1. Li2InGaSe4 (space group I-42m): DFT (PBEsol) formation energy per atom -0.7 eV atom⁻¹
2. TiNbMoAl (space group No. 99), +1.8% [001]/[110] shear strain: DFT (PBEsol) lowest zone-centre optic mode frequency (negative when imaginary) 156.4 1/cm
3. CdInGaTe4 (space group No. 82): HSE06 hybrid DFT computed band-gap energy 1.8 eV
4. LuInB2O6 (space group No. 148): DFT (PBEsol) signed birefringence (n_ε − n_ω) -0.111
5. Cd7Se5Te2 (space group No. 160): r2SCAN meta-GGA m_e* 0.08 mₑ
6. BiSbTe2S (space group No. 160), holes in the valence band: HSE06 + spin-orbit coupling thermopower S with 1e+19 carriers/cm³ at 600 K 222 uV/K, thermopower S with 1e+20 carriers/cm³ at 600 K 183 uV/K, thermopower S with 1e+21 carriers/cm³ at 600 K 81 uV/K
7. RbKCdO2 (space group No. 107), (001) in-plane biaxial strain of +1.5%: HSE06 hybrid DFT computed band-gap energy 3.0 eV
8. CaPo (space group No. 194): r2SCAN meta-GGA computed band-gap energy 1.9 eV
9. Nd2OSeF2 (space group No. 176): r2SCAN meta-GGA (remark: 4f levels left out) computed smallest direct gap 3.17 eV
10. HfRhPb (space group No. 62), -0.75% uniaxial strain parallel to [100]: r2SCAN meta-GGA volume per atom 20 A^3/atom
11. TaNb2Ru (space group No. 123): r2SCAN meta-GGA bandgap calculated with spin–orbit coupling (SOC) 0.00 eV
12. SrZnS2 (space group No. 62): r2SCAN meta-GGA Zn–S nearest-neighbor distance 2.24 angstrom, Sr–S nearest-neighbor distance 2.95 angstrom
13. ErAgSe2 (space group No. 19): r2SCAN meta-GGA rigidity modulus 25.2 GPa, Young's modulus E 66.3 GPa, Poisson coefficient 0.31, mass density 7.39 g/cm^3, bulk modulus B 58.7 GPa, elastic anisotropy (universal index) 0.12; vs measured: density = 7.32 g/cm³ (directly measured, not X-ray density)
14. LiFePO4 (space group Cmcm), at 300 K: r2SCAN+U Λ_median of heat-carrying phonons 20 nm, κ-weighted median phonon speed 3.5 km/s, median phonon scattering time for heat-carrying modes 5.4 ps
15. PtP2O6 (space group Pmna), interstitial O: r2SCAN with HSE06 band edges (remark: further charges may be stable) zero-phonon energy for hole capture at a centre of charge -2 2.72 eV, lattice relaxation energy for hole capture by the -2 charge state 0.83 eV, luminescence peak if a centre of charge -2 captures a hole radiatively 1.89 eV
16. tetragonal CuAl2 (110) on a rhombohedral GaGeTe (0001) substrate: r2SCAN+rVV10 (remark: this method failed a lab check: work of separation) separation work 0.39 J/m²
17. TiICl2 (space group P-1): r2SCAN+U+rVV10 shifted to the HSE06 gap computed absorption onset relative to the band gap 0.07 eV, optical absorption edge at 10 μm⁻¹ (direct transitions only) 3.45 eV, direct absorption coefficient at 589 nm 0.00 per μm, ideal solar cell efficiency for a 0.5 μm thick absorber with direct absorption only 11.9 %
18. C4F12P2 (space group P-1), at 1.5 GPa: r2SCAN+D3(BJ) mass density 2.577 g/cm^3, mean nearest-neighbour (NN) spacing 1.400 angstrom, shortest P nearest-neighbour distance 1.899 angstrom, longest center-to-vertex distance in the P coordination polyhedron 1.908 angstrom
19. Na3MoN3 (space group Cc): r2SCAN meta-GGA computed band-gap energy 1.9 eV
20. SnP2Se6 (space group No. 146): r2SCAN+rVV10 m_e* 0.27 mₑ
21. Rb2NbF6 (space group No. 164): r2SCAN meta-GGA rms atomic displacement of rubidium per Cartesian direction at 298 K 0.138 angstrom, rms atomic displacement of niobium per Cartesian direction at 298 K 0.109 angstrom, rms atomic displacement of fluorine per Cartesian direction at 298 K 0.165 angstrom
22. AgInCl4 (space group No. 82): AK13 m_e* 1.58 mₑ
23. Cr3Pd7 (space group C2/m), (100) surface, 13.5 Å film: DFT (PBEsol) (remark: not the ground state) electronic DOS in a window of about ±0.2 eV centered on the Fermi energy 1.285 states/eV per atom, spin polarization P close to the Fermi level 57.96 %, maximum atom-resolved spin moment 3.305 μ_B
24. SrAl2O4 (space group P21/m): HSE06 hybrid DFT computed E_g (direct) 6.450 eV; vs measured: SrAl2O4 (P21): band gap = 6.5 eV
25. Ca2IrSi (space group No. 38): rev-vdW-DF2 electronic DOS in a window of about ±0.2 eV centered on the Fermi energy 0.542 states/eV per atom, average Fermi velocity 3.769 10⁵ m/s
26. NaPb2PuBr8 (space group No. 2): r2SCAN+U absolute local spin moment on Pu including SOC 4.65 μ_B, net spin moment with SOC 4.85 μB per formula unit
27. Hf2SnS5Se (space group No. 156), (0001) in-plane biaxial strain of -3%: HSE06+D3 lattice constant a 3.538 angstrom, unit-cell edge length c 18.52 angstrom, mass density 5.914 g/cm^3, mean nearest-neighbour (NN) spacing 2.529 angstrom, shortest Se nearest-neighbour distance 2.630 angstrom, longest center-to-vertex distance in the Se coordination polyhedron 2.630 angstrom
28. I-42d ZnSnSb2(110) on P-4m2 InGaSb2(112) [zincblende (110)], fit 2: r2SCAN+rVV10 with dielectric-dependent hybrid r2SCAN band edges (remark: not checked against measurements) VBO (ZnSnSb2 relative to InGaSb2) -0.04 eV, CBO (ZnSnSb2 relative to InGaSb2) 0.23 eV
29. C22H8F8 (space group No. 2): r2SCAN+rVV10 m_e* (DOS) 8.0 mₑ, conduction band effective density of states N_c at room temperature 5.7e+20 per cm³, energy separation between the two lowest conduction bands 0.08 eV, effective mass (holes) 27 mₑ, density of states effective mass of holes 21 mₑ, hole effective density of states (Nv) at room temperature 2.4e+21 per cm³
30. Ti3ZrNb2GeSi2 (space group No. 38): mTASK electronic DOS in a window of about ±0.2 eV centered on the Fermi energy 0.300 states/eV per atom
31. Y2Ni2Ga (space group No. 71): r2SCAN meta-GGA interband contribution to ε_2 at 0.5 eV 56, interband contribution to ε_2 at 0.75 eV 41, interband contribution to ε_2 at 1 eV 31, interband contribution to ε_2 at 1.25 eV 28, interband contribution to ε_2 at 1.5 eV 21, interband contribution to ε_2 at 2 eV 18
32. CoGeRuO6 (space group No. 163), calculated at 600 K: r2SCAN+U frequency at 50% cumulative lattice thermal conductivity 79 1/cm, frequency at 90% cumulative lattice thermal conductivity 204 1/cm